CaFeF5(10-4) (P21/c, #14), terminated by a half-occupied layer of F, with a half-occupied layer of CaFeF, a half-occupied layer of F and 2 F beneath
functional: r²SCAN+U
calculated surface electronic gap: 2.78 eV

Ni3Ti-type TiPd3, at 600 K
functional: r²SCAN
wavenumber below which vibrational modes carry 50% of the heat current: 77 cm^-1
wavenumber below which vibrational modes carry 90% of the heat current: 158 cm^-1

Na2TlNbO4 (I-42m, #121), +2% biaxial strain in the (110) plane
functional: r²SCAN
electron effective mass m*: 0.66 m0

Ca3B7C13 (Pmm2, #25)
functional: PBEsol
ΔEf: -0.18 eV per atom

MgMn2B4 (Immm)
functional: r²SCAN
net spin moment: 0.00 μB per atom

potassium hexahydridoplatinate (K2PtH6) (Fm-3m, #225)
functional: HSE06
calculated electronic band gap: 5.04 eV

Ac3Be2CrO8 (P-3m1, #164)
functional: r²SCAN+U
ab-plane effective electron mass: 9.9 m0
electron effective mass along c: 8.4 m0

Sr5Ag2Ga2 (Cmce, #64)
functional: r²SCAN
shortest Ga–Ga bond length: 2.55 Å
shortest Sr–Ag bond length: 3.28 Å
shortest Sr–Ga bond length: 3.33 Å

B0.841C0.08N0.08:H glass (12 at.% H, 2.340 g/cm3)
functional: r²SCAN+rVV10
remark: a learned potential made the glass
Young's modulus E: 320.460 GPa
mean coordination: 5.338
average bond distance: 1.742 Å
energy of formation ΔEf: 0.063 eV per atom
hydrostatic pressure P: 1.787 GPa

ordered CuBSe0.5S1.5 (C2, #5), substitutional silicon on the boron site (Si_B), in the growth that favours it most
functional: r²SCAN with HSE06 band edges
formation energy in the +1 charge state with the Fermi level at the valence band maximum: 0.47 eV
formation energy in the 0 charge state with the Fermi level at the valence band maximum: 2.65 eV
formation energy in the -1 charge state with the Fermi level at the valence band maximum: 4.54 eV

AlP0.4375Sb0.5625/GaAs on GaAs(001)
functional: HSE06 with spin–orbit coupling
calculated band gap of AlP0.4375Sb0.5625: 1.027 eV
calculated band gap of GaAs: 1.304 eV

matlockite-type calcium chloride fluoride(113), Cl-terminated, with Ca beneath
functional: r²SCAN
displacement of surface chlorine atoms away from the middle of the slab: -0.08 Å

AgMgSnSe4 (Imma, #74)
functional: r²SCAN+rVV10
volume-normalised absorption cross-section of a small spherical particle in water over 400–700 nm: 9.6 μm²/μm³
volume-normalised absorption cross-section of a small spherical particle in water over 700–1350 nm: 13 μm²/μm³

TlPd2S3 (R-3m, #166)
functional: HSE06
calculated smallest direct band-gap energy Eg,dir: 1.67 eV
calculated band gap in the presence of spin-orbit coupling: 1.48 eV
calculated Eg^dir (with SOC): 1.66 eV

ordered RbAl3GeSb1.5As0.5 (Pm, #6)
functional: HSE06
volume: 28.8 Å^3/atom

Bi2TeO6 (Cmce, #64), -1% biaxial strain in the (100) plane
functional: PBEsol
volume: 13.2 Å^3/atom

orthorhombic BaCO3(001)/rhombohedral SbI3(0001) junction
functional: r²SCAN+rVV10 with HSE06 band edges
valence band offset ΔEv (positive if lower in SbI3): 0.253 eV
conduction band offset ΔEc (positive if lower in SbI3): 4.33 eV

Sr2CaBiN (P4/mmm, #123), at 300 K
functional: r²SCAN+rVV10
κph ∥ a: 3.2 W/m·K
b-axis lattice thermal conductivity: 3.2 W/m·K
c-axis phonon thermal conductivity kph: 3.7 W/m·K

Mn3FeCo12 (Im-3m), on the lattice of Mn3FeIr12
functional: PBEsol
net spin moment: 2.15 μB per atom

HfRhZn11 (C2/m, #12)
functional: r²SCAN
orbital-resolved DOS at EF for Hf 5d (eV⁻¹ per Hf atom): 1.23
orbital-resolved DOS at EF for Rh 4d (eV⁻¹ per Rh atom): 0.57
orbital-resolved DOS at EF for Zn 3d (eV⁻¹ per Zn atom): 0.009

orthorhombic Y4C5(110) contact on tetragonal Cu2HgSiTe4(110)
functional: r²SCAN+rVV10 with HSE06 band edges
remark: this method failed a lab check: a barrier's change between two metals on one substrate
n-type barrier height: 0.0825 eV
p-type barrier height: 0.611 eV

Mo(110)/rutile-structured SiO2(100) interface
functional: r²SCAN+rVV10 with HSE06 band edges
n-type barrier height: 3.28 eV
observed: Mo on SiO2 (amorphous): Schottky barrier for electrons = 3.4 eV (film, 300 K, photoelectric threshold, metal into oxide, internal photoemission)

gallium(III) nitride (GaN), cadmium–fluorine defect pair (Cd_Ga–F_N)
functional: HSE06
pairing energy (EF at the VBM, isolated defects minus complex): 1.11 eV
pairing energy (EF at midgap, isolated defects minus complex): 1.58 eV
pairing energy (EF at the CBM, isolated defects minus complex): 0.79 eV
pairing energy (neutral pair from neutral constituents, isolated defects minus complex): 3.28 eV

NbAgGa2 (P4/mmm, #123)
functional: r²SCAN
CIE L*: 73
CIELAB a*: -1
CIELAB yellow-blue coordinate b*: -2
chroma (C*ab): 2

PdP2S6 (C2, #5)
functional: r²SCAN+rVV10
main component Vzz of the EFG tensor at P: -1.05 ×10²¹ V/m²
electric field gradient asymmetry η at the phosphorus nucleus: 0.21

Sr2GeSe4 (Ama2), Al on Ge's site
functional: r²SCAN+rVV10 with HSE06 band edges
number of singly occupied orbitals in the +1 charge state: 0.00
number of singly occupied orbitals in the 0 charge state: 1
number of singly occupied orbitals in the -1 charge state: 0.00

Co2PtAl4 (Imm2)
functional: vdW-DF-cx
remark: doubtful: it includes the strain energy of another functional's geometry
ΔEf: -0.40 eV per atom

Sc4GeCAs (I4mm, #107)
functional: r²SCAN
interband imaginary permittivity ε″ at 3 eV: 10
interband imaginary permittivity ε″ at 5 eV: 8.5

LaPdAs (P63/mmc, #194)
functional: r²SCAN with spin–orbit coupling
remark: The undoped crystal's own electrons and holes change the coefficient by 10 μV/K or more up to 10²⁰ per cm³ at 300 K, up to 10²⁰ at 600 K and up to 10²⁰ at 900 K, and the second set's often at heavier doping and lower temperature too. Those values, of which some even have their sign reversed, hang on the overlap, and on giving electrons and holes the same relaxation time. r2SCAN can close a real gap. HSE06 gives these bands no gap
S_undoped(300 K): -8 μV/K
S_undoped(600 K): -1 μV/K

Ba2Al2O5 (C2/m, #12)
functional: r²SCAN
remark: without LO-TO splitting
highest Γ-point phonon frequency: 737 cm^-1

rhodochrosite (manganese(II) carbonate) (R-3c, #167)
functional: r²SCAN+U
volume: 10.3 Å^3/atom
observed: volume = 10.29 Å³/atom (295 K, diffraction)

WPt2Cu (P4/mmm)
functional: r²SCAN
unit cell dimension a: 2.780 Å
c: 7.440 Å
density: 18.42 g/cm^3
⟨dNN⟩: 2.690 Å
minimum distance from Cu to its nearest neighbors: 2.674 Å
longest center-to-vertex distance in the Cu coordination polyhedron: 2.780 Å